First-principles data

- Cs2CuCdBr6 (I4/mmm): r2SCAN+rVV10 electron density of states mass 6.1 m_e, effective density of conduction states at 300 K 3.8e+20 per cm³, distance to the next conduction band of its spin 2.01 eV, hole mass 0.99 m_e, hole density of states mass 1.4 m_e, effective density of valence states at 300 K 4e+19 per cm³
- Mg₂Cd₂TeSe₃ (C2), electrons as charge carriers: r2SCAN with spin–orbit coupling Seebeck coefficient at 600 K (doping 1e+18 per cm³) -363 μV/K, Seebeck coefficient at 600 K (doping 1e+19 per cm³) -178 μV/K, Seebeck coefficient at 600 K (doping 1e+20 per cm³) -56 μV/K
- ScAlCO (P6₃mc), B substitutional on C: r2SCAN with HSE06 band edges unpaired electrons (charge 0) 1, unpaired electrons (charge -1) 0.00
- Fm-3m DyH2(111) on C2/c YNbO4(22-1): r2SCAN+rVV10 shortest distance across 2.09 Å, interface dipole -0.62 eV
- BaGe₄O₉ (P321), H interstitial, in the growth regime where the defect forms most readily: r2SCAN with HSE06 band edges (remark: The perfect crystal gains by a distortion that a defect or a carrier set off in another calculation, so it is probably unstable at 0 K, and these numbers are for the undistorted form) formation energy with Fermi level in mid gap 0.23 eV
- Al₂CO (I4̄2d): SevenNet-0 (machine-learned potential) elastic constant C44 77.70 GPa, Poisson's ratio (Hill average) 0.335
- MgHg₂S₃ (magnesium mercury sulfide) (Cmc2₁), H interstitial, in the growth regime where the defect forms most readily: r2SCAN+rVV10 with HSE06 band edges formation energy with Fermi level in mid gap 0.75 eV
- Hf₂Ge (hafnium germanide) (I4/mcm), +4.5% [100] uniaxial strain: rev-vdW-DF2 volume 19.5 Å³ per atom
- LaPt₂ intermetallic (Cmcm): r²SCAN volume 21.2 Å³ per atom; vs lab value: LaPt2 (Fd-3m): volume = 19.58 Å³/atom (diffraction)
- BiInO₂ (bismuth indium oxide) (P6₃/mmc): r²SCAN states at the Fermi level per eV per atom of its element (Bi 6s) 0.029, states at the Fermi level per eV per atom of its element (Bi 6p) 0.38, states at the Fermi level per eV per atom of its element (In 5s) 0.024, states at the Fermi level per eV per atom of its element (In 5p) 0.010, states at the Fermi level per eV per atom of its element (O 2p) 0.027
- Sr2InGeS5 (Cmc21): r²SCAN field gradient Vzz (In) -7.08 ×10²¹ V/m², field gradient's asymmetry (In) 0.91, quadrupole coupling size (In) 132 MHz, highest NQR line (In) 20.5 MHz, field gradient Vzz (Ge) -7.37 ×10²¹ V/m², field gradient's asymmetry (Ge) 0.46
- BiSAt (P2₁/m): r²SCAN lowest optical phonon at the zone centre (negative if imaginary) 35.50 cm⁻¹, mean electronic relative permittivity 7.588, long-wavelength refractive index (mean over directions) 2.755
- Al8SbAs7 (F-43m): r²SCAN distance to the next valence band 0.00 eV
- Sr3Cu2Sc2O5Se2 (I4/mmm): r²SCAN density 5.31 g/cm³
- Ag₂Au intermetallic (I4/mmm), +1% isotropic strain within the (001) plane: EAM (force field) lowest optical phonon at the zone centre (negative if imaginary) 85.71 cm⁻¹
- (C6H8N2)(C6Br2F4) (P-1): r2SCAN+rVV10 elastic constant (C24) 5.7 GPa, elastic constant (C25) 3.0 GPa, elastic constant (C26) -0.9 GPa, elastic constant (C34) 8.1 GPa, elastic constant (C35) 7.2 GPa, elastic constant (C36) 4.7 GPa
- alumotantite (AlTaO₄), Ni substitutional on Ta: r2SCAN with HSE06 band edges (remark: further charges may be stable) unpaired electrons (charge +1) 2, unpaired electrons (charge -1) 0.00, unpaired electrons (charge -2) 3, unpaired electrons (charge -3) 2
- Cs2PdSb2 (Cmcm): r2SCAN+rVV10 isochoric specific heat at 298 K 0.199 J/(g K)
- face-centered cubic Pt(100)/matlockite-type BaHCl(001) interface: r2SCAN+rVV10 (remark: this method failed a lab check: work of separation) work of separation 0.816 J/m²
- Na₃MnPu₂Se₆ (sodium manganese plutonium selenide) (C2/m): r2SCAN+rVV10 plasma frequency 0.45 eV, rms Fermi velocity 0.96 ×10⁵ m/s, resistivity times mean free path 257 ×10⁻¹⁶ Ω m², lowest plasma frequency 0.10 eV, highest plasma frequency 0.71 eV, resistivity times mean free path along best axis 112 ×10⁻¹⁶ Ω m²
- CeNiSi (I41md): r²SCAN field gradient Vzz (Ni) 7.66 ×10²¹ V/m², field gradient's asymmetry (Ni) 0.06, quadrupole coupling size (Ni) 30.0 MHz, highest NQR line (Ni) 15.0 MHz, field gradient Vzz (Si) 1.60 ×10²¹ V/m², field gradient's asymmetry (Si) 0.37
- AlVO₄ (aluminum vanadium oxide) (Pnc2): HSE06 calculated least direct gap 3.31 eV, calculated band gap with spin-orbit coupling 3.25 eV
- stannite Cu₂CdGeS₄, electrons as charge carriers: r2SCAN with spin–orbit coupling (remark: The undoped crystal's own electrons and holes change the coefficient by 10 μV/K or more up to 10¹⁸ per cm³ at 900 K, and the second set's often at heavier doping and lower temperature too. Those values hang on the gap, and on giving electrons and holes the same relaxation time. r2SCAN usually makes a gap too narrow. HSE06 gives these bands a gap of 1.60 eV) Seebeck coefficient at 300 K (doping 1e+18 per cm³) -252 μV/K, Seebeck coefficient at 300 K (doping 1e+19 per cm³) -95 μV/K, Seebeck coefficient at 300 K (doping 1e+20 per cm³) -29 μV/K
- Gd₂InGe₂ (gadolinium indium germanide) (P4/mbm): r²SCAN field gradient Vzz (Gd) 10.0 ×10²¹ V/m², field gradient's asymmetry (Gd) 0.46, quadrupole coupling size (Gd) 308 MHz, highest NQR line (Gd) 159 MHz, field gradient Vzz (In) -8.46 ×10²¹ V/m², field gradient's asymmetry (In) 0.00
- AgCuGeF₆ (P3̄1c): r²SCAN electrons per atom (filled shells, Ge 4p) 0.7, band centre from the Fermi level (filled shells, Ge 4p) -8.94 eV, electrons per atom (filled shells, F 2p) 5.6, band centre from the Fermi level (filled shells, F 2p) -6.97 eV
- FePt₅Ag₂ intermetallic (I4/mmm): r²SCAN formation energy -0.15 eV per atom
- ScMgZr₆ intermetallic (Amm2): r²SCAN field gradient Vzz (Sc) 2.52 ×10²¹ V/m², field gradient's asymmetry (Sc) 0.49, quadrupole coupling size (Sc) 13.4 MHz, highest NQR line (Sc) 2.81 MHz, field gradient Vzz (Mg) 0.87 ×10²¹ V/m², field gradient's asymmetry (Mg) 0.24
- BaTiGeO₅ (C2/c), p-type carriers: HSE06 with spin–orbit coupling Seebeck coefficient at 300 K (doping 1e+18 per cm³) 770 μV/K, Seebeck coefficient at 300 K (doping 1e+19 per cm³) 571 μV/K, Seebeck coefficient at 300 K (doping 1e+20 per cm³) 374 μV/K, Seebeck coefficient at 300 K (doping 1e+21 per cm³) 183 μV/K
- SrIrIn3 (Pnma): r²SCAN states at the Fermi level per eV per atom of its element (Sr 4d) 0.46, states at the Fermi level per eV per atom of its element (Ir 5d) 0.57, states at the Fermi level per eV per atom of its element (In 5s) 0.051, states at the Fermi level per eV per atom of its element (In 5p) 0.41
- crystalline V₃YN₄ deposited on a-ZrO₂, with 2 O/nm² at the interface: r²SCAN (remark: a learned potential made the glass; this method failed its lab check) effective work function 4.019 eV
- Ca₃LaIr intermetallic (C2/m): r²SCAN cohesive energy with spin-orbit coupling 3.62 eV/atom
- CsAsF₆ (R3̄): r²SCAN mean phonon frequency (Cs) 58 cm-1, mean phonon frequency (As) 347 cm-1, mean phonon frequency (F) 340 cm-1